DFT results

orthorhombic Ca$_2$Cu$_2$In (#71) by r2SCAN → density of states within about 0.2 eV of the Fermi energy 0.395 states/eV per atom, direction-averaged Drude plasma frequency 4.320 eV, ⟨ρλ⟩ (orientational average) 18.65 10⁻¹⁶ Ω m²
monoclinic In$_3$AlN$_2$SbP (#8) by optPBE-vdW → density of states within about 0.2 eV of the Fermi energy 0.127 states/eV per atom
rhombohedral RuCuAl$_2$ (#160), on the lattice of AgCuAl2 by HISS → density of states within about 0.2 eV of the Fermi energy 0.244 states/eV per atom
rhombohedral Ti$_2$CoIr$_3$ (#166) by r2SCAN → density of states within about 0.2 eV of the Fermi energy 1.262 states/eV per atom, arithmetic mean of the Voigt and Reuss shear moduli 121.4 GPa, Young's modulus E in the Hill approximation 315.3 GPa, stiffness matrix element C11 462.3 GPa, stiffness matrix element C12 194.6 GPa, stiffness matrix element C13 149.1 GPa
rhombohedral Pb$_2$TiBiSe$_6$ (#148), -1% biaxial strain in the (0001) plane by PBEsol → density of states within about 0.2 eV of the Fermi energy 0.488 states/eV per atom, ΔE vs. the undeformed cell 0.662 meV/atom, mean biaxial stress (tension positive) -0.385 GPa
SrCa3Zn2 (P4/mmm) by SCAN+rVV10 → density of states within about 0.2 eV of the Fermi energy 0.794 states/eV per atom
tetragonal Mg$_4$CuGa (#97), +2.4% biaxial strain in the (110) plane by N12-SX → density of states within about 0.2 eV of the Fermi energy 0.295 states/eV per atom
LaNiCuGa (R3m), (11-20) surface, 8.4 Å film by PBEsol → density of states within about 0.2 eV of the Fermi energy 0.780 states/eV per atom
tetragonal CuAuSn (#107) by r2SCAN (remark: doubtful: the k-mesh, or the interpolation on it, may be too coarse) → density of states within about 0.2 eV of the Fermi energy 0.296 states/eV per atom, average Fermi velocity 10.54 10⁵ m/s
tetragonal Ir$_2$PdGa$_3$ (#123) by MN12-SX → density of states within about 0.2 eV of the Fermi energy 0.178 states/eV per atom
cubic Ga$_4$PBi$_3$ (#215), on the lattice of Ga4AsBi3 by TASK → density of states within about 0.2 eV of the Fermi energy 0.018 states/eV per atom
tetragonal MgAgAs (#129) by r2SCAN → density of states within about 0.2 eV of the Fermi energy 0.037 states/eV per atom
tetragonal Rb$_3$O$_4$F (100) surface (#139), 10.1 Å film by r2SCAN → density of states within about 0.2 eV of the Fermi energy 1.568 states/eV per atom
tetragonal Mg$_2$NbPd$_3$ (#123), +2% biaxial strain in the (100) plane by vdW-DF → density of states within about 0.2 eV of the Fermi energy 0.469 states/eV per atom, mean biaxial stress (tension positive) 3.719 GPa
Sr2TiNbO6 (I4/m), +1% uniaxial strain along [110] by vdW-DF2 → density of states within about 0.2 eV of the Fermi energy 0.230 states/eV per atom
1T-hafnium ditelluride by r2SCAN+rVV10 → density of states within about 0.2 eV of the Fermi energy 0.158 states/eV per atom, average Fermi velocity 3.653 10⁵ m/s
orthorhombic Pd$_4$Sn (#65) by HSE06 → density of states within about 0.2 eV of the Fermi energy 0.289 states/eV per atom, arithmetic mean of the Voigt and Reuss shear moduli 38.07 GPa, Young's modulus E in the Hill approximation 104.7 GPa, VRH Poisson's ratio 0.375, polycrystalline longitudinal sound velocity 4.281 km s⁻¹, aggregate shear-wave velocity V$_S$ 1.915 km s⁻¹
LaPtIn3 (I4mm) by BEEF-vdW → density of states within about 0.2 eV of the Fermi energy 0.520 states/eV per atom, arithmetic mean of the Voigt and Reuss shear moduli 19.12 GPa, Young's modulus E in the Hill approximation 52.05 GPa, stiffness matrix element C11 85.28 GPa, stiffness matrix element C12 45.17 GPa, stiffness matrix element C13 56.11 GPa
orthorhombic Ag$_5$Cu$_4$ (#42) by r2SCAN+SOC → density of states within about 0.2 eV of the Fermi energy 0.253 states/eV per atom
monoclinic Ca$_2$Au$_2$Ga$_3$Al (#8), +1.2% uniaxial strain along [100] by r2SCAN → density of states within about 0.2 eV of the Fermi energy 0.279 states/eV per atom, ΔE vs. the undeformed cell 0.883 meV/atom, uniaxial stress (tension positive) 1.415 GPa
tetragonal YHf$_2$N$_3$ (#139) by rev-vdW-DF2 → density of states within about 0.2 eV of the Fermi energy 0.241 states/eV per atom
rhombohedral Ti$_2$CuAl$_3$ (#166) by r2SCAN+D3(BJ) → density of states within about 0.2 eV of the Fermi energy 0.459 states/eV per atom, electron spin polarization in an energy window around E$_F$ -37.56 %, largest single-site spin moment (m$_{max}$) 0.793 Bohr magnetons
Y$_3$Ni$_2$CuAl$_3$, (10-10) film, about 12 Å thick (on the ordered crystal's own axes), with La for the outermost Y by r2SCAN → density of states within about 0.2 eV of the Fermi energy 0.700 states/eV per atom
tetragonal CdGeBi$_2$ (#122) by LDA → density of states within about 0.2 eV of the Fermi energy 0.147 states/eV per atom
triclinic Pt$_7$Ni$_4$ (100) surface (#2), 4.5 Å film by BEEF-vdW → density of states within about 0.2 eV of the Fermi energy 1.778 states/eV per atom, electron spin polarization in an energy window around E$_F$ -40.70 %, largest single-site spin moment (m$_{max}$) 0.808 Bohr magnetons
HfK2O6Ru (Fm-3m, No. 225) by TPSS (remark: doubtful: the cells may be in different spin or electronic states, so their differences needn't come from the stated change) → density of states within about 0.2 eV of the Fermi energy 0.452 states/eV per atom
MnCoPtAl (F-43m), +1% biaxial strain in the (110) plane by PBEsol → density of states within about 0.2 eV of the Fermi energy 0.234 states/eV per atom, average Fermi velocity 6.950 10⁵ m/s, electron spin polarization in an energy window around E$_F$ 85.66 %, largest single-site spin moment (m$_{max}$) 3.373 Bohr magnetons, magnetocrystalline anisotropy energy (positive for an easy axis) -0.054 meV/atom, magnetocrystalline anisotropy energy per unit volume (positive values favor an easy axis) -0.659 MJ/m³
hexagonal Ca$_6$NiSb$_2$ (10$\bar{1}$0) surface (#189), 14.2 Å film by r2SCAN → density of states within about 0.2 eV of the Fermi energy 0.514 states/eV per atom
Sb3Se4 (R-3m), -3.6% uniaxial strain along [11-20] by MN12-SX → density of states within about 0.2 eV of the Fermi energy 0.194 states/eV per atom
Sc4Ru (I4/m), on the lattice of Sc4Co by r2SCAN → density of states within about 0.2 eV of the Fermi energy 1.000 states/eV per atom
NiAs-type SnCu (#194), +2.4% biaxial strain in the (10-10) plane by HSE06 (remark: doubtful: the k-mesh, or the interpolation on it, may be too coarse) → density of states within about 0.2 eV of the Fermi energy 0.290 states/eV per atom, average Fermi velocity 12.66 10⁵ m/s
orthorhombic iron monoaluminide (FeAl) (#74), +3% biaxial strain in the (001) plane, other dimensions held by WC → density of states within about 0.2 eV of the Fermi energy 0.753 states/eV per atom, average Fermi velocity 3.104 10⁵ m/s, electron spin polarization in an energy window around E$_F$ -48.85 %, largest single-site spin moment (m$_{max}$) 2.078 Bohr magnetons; vs expt.: unstrained FeAl (Pm-3m): ordered moment = 0 μB (for Fe)